Computed values

Crystal; Symmetry; Theory; Result; lab value
CaAg₂BiSb; P4/nmm; r2SCAN+rVV10; "plasma energy ħω_p 4.54 eV; square root of the mean-square Fermi velocity 10.3 ×10⁵ m/s; bulk resistivity × electron mean free path 26.5 ×10⁻¹⁶ Ω m²; minimum plasma frequency 1.05 eV; highest plasma frequency ωp in any direction 5.51 eV; resistivity–mean free path product along the best axis 18.2 ×10⁻¹⁶ Ω m²"; -
Pd₄Cu₃Sn; P4/mmm; r2SCAN; "plasma energy ħω_p 5.54 eV; square root of the mean-square Fermi velocity 7.87 ×10⁵ m/s; bulk resistivity × electron mean free path 13.1 ×10⁻¹⁶ Ω m²; minimum plasma frequency 5.38 eV; highest plasma frequency ωp in any direction 5.62 eV; resistivity–mean free path product along the best axis 12.4 ×10⁻¹⁶ Ω m²"; -
IrPd₂Pt₆; C2/m; r2SCAN; "plasma energy ħω_p 6.18 eV; square root of the mean-square Fermi velocity 3.59 ×10⁵ m/s; bulk resistivity × electron mean free path 5.29 ×10⁻¹⁶ Ω m²; minimum plasma frequency 5.83 eV; highest plasma frequency ωp in any direction 6.54 eV; resistivity–mean free path product along the best axis 4.66 ×10⁻¹⁶ Ω m²"; -
La₁₀Ga₃As₃; P6̄2m; r2SCAN; "plasma energy ħω_p 1.57 eV; square root of the mean-square Fermi velocity 1.92 ×10⁵ m/s; bulk resistivity × electron mean free path 41.5 ×10⁻¹⁶ Ω m²; minimum plasma frequency 1.52 eV; highest plasma frequency ωp in any direction 1.60 eV; resistivity–mean free path product along the best axis 40.8 ×10⁻¹⁶ Ω m²"; -
Ca₄In₃; R3̄m; r2SCAN; "plasma energy ħω_p 2.71 eV; square root of the mean-square Fermi velocity 4.91 ×10⁵ m/s; bulk resistivity × electron mean free path 33.7 ×10⁻¹⁶ Ω m²; minimum plasma frequency 2.35 eV; highest plasma frequency ωp in any direction 2.88 eV; resistivity–mean free path product along the best axis 29.9 ×10⁻¹⁶ Ω m²"; -
Ti₄Nb₄Pt; Fmmm; r2SCAN; "plasma energy ħω_p 2.53 eV; square root of the mean-square Fermi velocity 2.07 ×10⁵ m/s; bulk resistivity × electron mean free path 18.1 ×10⁻¹⁶ Ω m²; minimum plasma frequency 2.39 eV; highest plasma frequency ωp in any direction 2.66 eV; resistivity–mean free path product along the best axis 16.2 ×10⁻¹⁶ Ω m²"; -
body-centered cubic Li; -; r2SCAN; "plasma energy ħω_p 6.96 eV; square root of the mean-square Fermi velocity 9.50 ×10⁵ m/s; bulk resistivity × electron mean free path 9.65 ×10⁻¹⁶ Ω m²"; plasma energy 6.4 eV (by fitting optical data)
CaPt2O6; P-31m; r2SCAN; "plasma energy ħω_p 1.20 eV; square root of the mean-square Fermi velocity 1.05 ×10⁵ m/s; bulk resistivity × electron mean free path 39.4 ×10⁻¹⁶ Ω m²; minimum plasma frequency 1.13 eV; highest plasma frequency ωp in any direction 1.24 eV; resistivity–mean free path product along the best axis 38.0 ×10⁻¹⁶ Ω m²"; -
Ta₈Rh; I4/mmm; r2SCAN; "plasma energy ħω_p 5.07 eV; square root of the mean-square Fermi velocity 4.61 ×10⁵ m/s; bulk resistivity × electron mean free path 9.70 ×10⁻¹⁶ Ω m²; minimum plasma frequency 4.15 eV; highest plasma frequency ωp in any direction 6.53 eV; resistivity–mean free path product along the best axis 5.71 ×10⁻¹⁶ Ω m²"; -
Zr6NbIr5; Cmmm; r2SCAN; "plasma energy ħω_p 4.24 eV; square root of the mean-square Fermi velocity 5.09 ×10⁵ m/s; bulk resistivity × electron mean free path 14.4 ×10⁻¹⁶ Ω m²; minimum plasma frequency 3.91 eV; highest plasma frequency ωp in any direction 4.80 eV; resistivity–mean free path product along the best axis 11.6 ×10⁻¹⁶ Ω m²"; -
ZrAg3; Pmmn; r2SCAN; "plasma energy ħω_p 3.73 eV; square root of the mean-square Fermi velocity 3.85 ×10⁵ m/s; bulk resistivity × electron mean free path 14.5 ×10⁻¹⁶ Ω m²; minimum plasma frequency 3.22 eV; highest plasma frequency ωp in any direction 4.57 eV; resistivity–mean free path product along the best axis 9.60 ×10⁻¹⁶ Ω m²"; -
YPd₂Pt; P4/mmm; r2SCAN; "plasma energy ħω_p 4.88 eV; square root of the mean-square Fermi velocity 5.81 ×10⁵ m/s; bulk resistivity × electron mean free path 13.0 ×10⁻¹⁶ Ω m²; minimum plasma frequency 4.51 eV; highest plasma frequency ωp in any direction 5.54 eV; resistivity–mean free path product along the best axis 10.4 ×10⁻¹⁶ Ω m²"; -